Calculated properties

| crystal | space group | case | functional | remark | result | experiment |
|---|---|---|---|---|---|---|
| rutile SnO2 | P42/mnm | at 1.5 GPa | DFT (PBE) | - | electron band mass 0.19 m_e | SnO2 (P42/mnm) at ambient pressure: electron mass 0.3 m_e (density-of-states) |
| body-centered cubic Li | - | (001) in-plane biaxial strain of +1.6%, no out-of-plane cell relaxation | DFT (PBEsol) | - | computed band gap 0.00 eV | unstrained Li (bcc, Im-3m): band gap 0 eV (a metal, no gap) |
| Bi1 F6 K1 | Ia-3 | - | DFT (r2SCAN) | - | ion-clamped dielectric constant 2.14 | - |
| PbSnI4 | C2/m | - | r²SCAN+rVV10 | - | V/N 41.7 A^3/atom | - |
| Eu1 K1 O6 Ti2 | Cm | - | DFT (r2SCAN) | - | density 5.40 g/cm^3; energy relative to the most stable decomposition products 40 meV atom⁻¹; atomisation energy per atom 6.06 eV/atom | - |
| Mo2CoNi | Pmmm | - | SevenNet-0 (machine-learned potential) | - | minimum optical phonon frequency ω_min at the Γ point (imaginary modes negative) 44.75 1/cm | - |
| Ba2 In1 Ir3 | R-3m | - | DFT (r2SCAN) | - | V/N 21.8 A^3/atom | - |
| Fe2Se3S | P21 | - | DFT (r2SCAN) | - | density 6.89 g/cm^3; atomisation energy per atom 3.62 eV/atom | - |
| Li1 Na1 Te1 | Pnma | - | HSEsol | - | enthalpy of formation -1.13 eV/atom | - |
| Cl2 O1 Ru1 | Immm | - | r²SCAN+rVV10 | - | largest atom-resolved magnetic moment 0.56 Bohr magnetons; net magnetization 0.00 T | - |
| w-BN | P63mc | at 2.5 GPa | DFT (PBEsol) | - | electron band mass 0.41 m_e | - |
| Pt1 S2 | P-3m1 | 2D form, 1 layer thick | PET-MAD-S 1.6+D3(BJ) (machine-learned potential) | - | cleavage energy E_cl 0.50 J m-2 | - |
| Co2 P1 | Fm-3m | - | DFT (r2SCAN) | - | density 7.43 g/cm^3; energy relative to the most stable decomposition products -96 meV atom⁻¹; atomisation energy per atom 4.73 eV/atom; electronic DOS g(E_F) 0.44 per eV per atom | Co2 P1 (Pnma): density 7.55 g/cm³ (X-ray) |
| cubic Laves phase YCo₂ | - | compare: mixture | DFT (PBEsol) | - | V_0 (PBEsol) 14.61 A^3/atom; E_f (PBEsol) -0.193 eV/atom; maximum atomic moment m_max at the PBEsol level 1.04 Bohr magnetons | volume 15.65 Å³/atom (diffraction) |
| Ge2 S2 Sb2 Se2 Te1 | P-3m1 | - | optB86b-vdW | - | density 5.46 g/cm^3; energy relative to the most stable decomposition products 64 meV atom⁻¹ | - |
| O3-KCrS₂ | - | Sr dopant on a K site, Sr doping level: 14.3% | DFT (PBEsol) | doubtful: the moment doesn't fit the electron count, so bands are partly filled on this k-mesh | total magnetic moment per cell 20.21 Bohr magnetons; maximum atom-resolved spin moment 2.668 Bohr magnetons | - |
| KBa3F6 | R-3m | - | r²SCAN, for the best-conducting or the mean polarisation | - | photon energy at which the interband ε_2 reaches 1 for the best-conducting or the mean polarization 9.25 eV; lowest plasmon resonance energy (max-conductivity or avg. polarization) 1.47 eV | - |
| O4 Tl2 W1 | Fd-3m | - | r²SCANh | - | magnetic moment 0.00 μB per atom | - |
| Pd4 Sn4 Ti1 Zr3 | P-43m | - | MACE-MPA-0 (machine-learned potential) | - | V/N 21.3 A^3/atom | - |
| ThRhP | I41md | - | DFT (r2SCAN) | - | enthalpy of formation -1.44 eV/atom | - |
| fluorite-type PtGa2 | Fm-3m | +2.25% shear strain between [110] and [001] | DFT (PBEsol) | - | resistivity ρ at 300 K 11.2 micro-ohm cm | unstrained PtGa2 (Fm-3m): resistivity 19.05 μΩ cm (single crystal, 293 K, four-probe) |
| Ta2MoN3 | P-6m2 | - | DFT (PBEsol) | doubtful | resistivity ρ at 300 K 73.8 micro-ohm cm | - |
| C2 O10 S1 Y2 | P2₁2₁2 | - | DFT (r2SCAN) | - | density 3.16 g/cm^3; energy relative to the most stable decomposition products 43 meV atom⁻¹; atomisation energy per atom 6.00 eV/atom | - |
| zinc-blende AlAs | - | -2% equibiaxial strain in (111) | B3LYP | - | computed direct gap E_g,dir 3.529 eV | unstrained AlAs (F-43m): smallest direct gap 3.0 eV (300 K) |
| Al1 P2 Rb1 Zn1 | I-4m2 | - | DFT (r2SCAN) | - | density 3.47 g/cm^3; energy relative to the most stable decomposition products -18 meV atom⁻¹; atomisation energy per atom 3.16 eV/atom | - |
| As2 O1 Yb4 | I4/mmm | - | HSE06 with spin-orbit coupling | - | E_g (HSE06+SOC) 0.00 eV; topological bandgap E_g,topo (HSE06) 0.00 eV | - |
| Li3 N3 Re1 Sr1 | R-3 | - | hybrid DFT (HSE06) | - | computed band gap 1.78 eV | - |
| ordered Ga₀.₃₇₅Al₀.₆₂₅N | Cm | Ge dopant on a Ga site (site 1 of 3), site fraction 1/6 | DFT (PBEsol) | doubtful: it includes the strain energy of another functional's geometry | ΔE_sub 2.80 eV | - |
| As1 Be1 Ga1 Te1 | Pmn2₁ | - | hybrid DFT (HSE06) | - | computed minimum direct band gap 2.32 eV | - |
| Hf4 N1 Zr4 | P-3m1 | - | PET-OMAD, quasi-harmonic to first order (on a structure that the potential relaxed and DFT didn't) | - | MLIP-predicted CLTE at T = 300 K, averaged over the three axes 7.2 ppm/°C; linear thermal expansivity α averaged over 300–1000 K with a machine-learned force field 7.6 ppm/°C; mean Grüneisen constant at 300 K using a machine-learned force field 1.16; linear thermal expansion coefficient along the a axis at 300 K from a machine-learning potential 5.7 ppm/°C; α_b (300 K, MLIP) 5.7 ppm/°C; thermal expansion coefficient along the c axis at 300 K from a machine-learned potential 10.2 ppm/°C | - |
| B2 ZrRu | Pm-3m | - | DFT (PBEsol) | - | resistivity ρ at 300 K 6.3 micro-ohm cm | - |
| Lu1 O2 Rb1 | R-3m | gap: G0W0 | the Bethe-Salpeter equation (on r²SCAN's bands, from G0W0's gap) | - | computed lowest dipole-allowed excitonic transition energy (using the G_0W_0 gap) 5.30 eV | - |